Simulation summary

NiGeN2 (P63/mmc) was studied in PBEsol, where its bulk modulus equals 194 GPa.
HgIn4Se3 (Pmn21, no. 31) was studied in HSE06, where its calculated band gap equals 0.13 eV.
stannite Cu2CdSnSe4 (I-42m) was studied in vdW-DF-cx, where its volume equals 24.4 Å³/atom. Experiment gives it a volume of 24.26 Å³/atom (diffraction).
Within HSE06, Ta3TiRh2 (P4mm) is found to have a lowest optical phonon at the zone centre (negative if imaginary) of 81.78 cm⁻¹.
Au2SbSe (Cm) was studied in r2SCAN, where its calculated band gap equals 0.00 eV.
a (110)-oriented MnFe4Al3 surface (P4/mmm, no. 123) (7.9 Å film) was studied in HSE06, where its net moment equals 1.72 μB/atom.
Within PBEsol, Sn2Cd2SeTe3 (Cmmm, no. 65) is found to have a volume of 27.7 Å³/atom.
Within r2SCAN, BaSrTeSe (R3m) (remark: signs depend on the cell's orientation) is found to have a second-harmonic coefficient (d33) of 1.51 pm/V, a second-harmonic coefficient (d22) of 1.35 pm/V and a second-harmonic coefficient (d31) of -0.84 pm/V.
the Al(111)/GaSe(0001) (P63/mmc) interface was studied in r²SCAN+rVV10 (remark: this method failed a lab check: work of separation), where its work of separation equals 0.310 J/m².
Cu2InAlSe3S (P1, no. 1) was studied in r2SCAN, where its isochoric specific heat at 298 K equals 0.344 J/(g K).
Within HSE06 + SOC, electrons in Na2TiO3 (C2/c) is found to have a highest power factor over relaxation time (300 K) of 9.3 ×10¹⁰ W/(m K² s), a highest power factor over relaxation time (600 K) of 16 ×10¹⁰ W/(m K² s) and a highest power factor over relaxation time (900 K) of 18 ×10¹⁰ W/(m K² s).
Within r²SCAN+U, Ba2LaCu2NbO8 (I4/mcm) is found to have a nearest neighbours (Nb–O) of 1.96 Å, a nearest neighbours (Cu–O) of 1.99 Å, a nearest neighbours (La–O) of 2.52 Å and a nearest neighbours (Ba–O) of 2.83 Å.
Within r2SCAN, Mg2GeTe4 (Pnma, no. 62) is found to have a density of 4.87 g/cm³, an energy above competing phases of 23 meV/atom and a cohesive energy of 2.94 eV/atom.
C22H18O2 (P-1, no. 2) was studied in LDA, where its calculated band gap equals 1.89 eV.
Within r2SCAN, SrAg4Ge3 (P4/mmm, no. 123) (on the lattice of SrZn4Ge3) is found to have a mean distance to the nearest neighbour of 2.629 Å and a mean distance from the Ag site to its 5 nearest neighbours of 2.654 Å.
Within r²SCAN+rVV10, a (100)-oriented monochlorogermane surface (Cmc21, no. 36) is found to have a surface energy of 0.09 J/m2.